DFT results

crystal & symmetry & case & experiment & functional & remark & result \\
\hline
Pt$_3$Ga$_7$ & Im-3m & electron transport & - & HSE06 + SOC & - & Seebeck coefficient (1e+18 cm⁻³ doping, 900 K) -2 μV/K; Seebeck coefficient (1e+19 cm⁻³ doping, 900 K) -2 μV/K; Seebeck coefficient (1e+20 cm⁻³ doping, 900 K) -1 μV/K; Seebeck coefficient (1e+21 cm⁻³ doping, 900 K) 3 μV/K \\
Ca$_3$Co$_2$Si$_4$O$_{14}$ & Cm & - & - & r2SCAN+U shifted to the HSE06 gap & - & absorption threshold for vertical transitions at α = 1 μm⁻¹ 3.39 eV; theoretical absorption onset relative to the band gap 0.05 eV; absorption threshold for vertical transitions at α = 10 μm⁻¹ 4.07 eV; α$_{dir}$(589 nm) 0.00 per μm; ideal solar cell efficiency for a 0.5 μm thick absorber with direct absorption only 1.7 % \\
Y$_3$Ir$_7$Zn$_2$ & R-3m & - & - & r2SCAN & - & free-carrier plasma energy without interband screening 2.35 eV; lowest of the three principal unscreened plasma energies 1.87 eV; lowest plasmon energy ħω_pl 13.62 eV; −ε$_1$/ε$_2$ at 633 nm 0.44; total solar absorptance of an opaque surface 36 %; T$_{lum}$ (film thickness 10 nm) 19 % \\
C11H18INO & P-1 & - & - & r2SCAN+rVV10 & - & principal component of the electric field gradient at the oxygen site -17.0 ×10²¹ V/m²; quadrupole asymmetry parameter for oxygen 0.92; absolute value of eQV_zz/h at the oxygen nucleus 10.5 MHz; highest-frequency O NQR line 2.82 MHz; principal component of the electric field gradient at the nitrogen site -1.88 ×10²¹ V/m²; quadrupole asymmetry parameter for nitrogen 0.21 \\
τ-Ti$_3$Co$_{20}$B$_6$ & - & - & - & r2SCAN & - & mean coefficient of linear thermal expansion at 100 K 4.1 10⁻⁶/K; mean coefficient of linear thermal expansion at 200 K 7.7 10⁻⁶/K; mean coefficient of linear thermal expansion at 300 K 9.2 10⁻⁶/K; mean coefficient of linear thermal expansion at 400 K 9.9 10⁻⁶/K; mean coefficient of linear thermal expansion at 500 K 10.2 10⁻⁶/K; mean coefficient of linear thermal expansion at 700 K 10.5 10⁻⁶/K \\
Ti$_3$Nb & Amm2 & (010) surface plane, thickness t = 6.3 Å & - & PBEsol & - & density of states within about 0.2 eV of the Fermi energy 1.762 states/eV per atom \\
HfMnAl$_2$ & P4/mmm & - & - & r2SCAN & - & volume 16.6 Å³ per atom \\
Hf$_2$Zr$_2$O & P-3m1 & - & - & HSEsol & - & lowest ω$_{opt}$(Γ) (< 0 if imaginary) 67.04 cm^-1 \\
Ba$_2$Zn$_4$Ga$_3$Ge & P-4m2 & - & - & r2SCAN & - & Ga 4p electron count per atom (filled states) 3.1; mean energy of the filled gallium 4p states measured from the Fermi level -2.13 eV; Ge 4s electron count per atom (filled states) 1.7; mean energy of the filled germanium 4s states measured from the Fermi level -8.07 eV; Ge 4p electron count per atom (filled states) 3.5; mean energy of the filled germanium 4p states measured from the Fermi level -2.58 eV \\
Ba$_4$MnSn$_3$O$_{12}$ & Im-3m & - & - & r2SCAN+U and HSE06 & - & max. polar LO freq. 729 cm^-1 \\
L12 PdCu$_3$ & Pm-3m & at 4.5 GPa & PdCu3 (Pm-3m) at ambient pressure: volume = 12.56 Å³/atom (diffraction) & PET-MAD-S 1.6 (machine-learned potential) & - & volume 12.0 Å³ per atom \\
CaAg$_2$RhF$_8$ & P2/m & - & - & r2SCAN & - & silver site moment 0.24 Bohr magnetons; rhodium site moment 0.17 Bohr magnetons \\
AgCd2InS4 & I-42m & at 1.5 GPa & - & SevenNet-l3i5+D3(BJ) (machine-learned potential) & without LO-TO splitting & highest phonon wavenumber at q = 0 (without LO–TO splitting) 314 cm^-1 \\
AgCuZnSnTe4 & I-4 & Zn on Cu's site, in the growth that favours it most & - & r2SCAN+rVV10 with HSE06 band edges & - & formation energy (charge +1, Fermi level at VBM) 0.15 eV; formation energy (charge 0, Fermi level at VBM) 0.58 eV \\
KNaLaNbO$_5$ & P4/nmm & Zr atom occupying a La lattice site (ZrLa) & - & HSE06 & further charges may be stable & donor level (+1/0) above E$_v$ 4.46 eV; donor level (+1/0) below E$_c$ 0.61 eV; acceptor level (0/−1) above E$_v$ 4.83 eV; acceptor level (0/−1) below E$_c$ 0.23 eV \\
Li$_2$Ga$_7$ & Cm & - & - & r2SCAN & - & CBM effective mass 0.27 m0 \\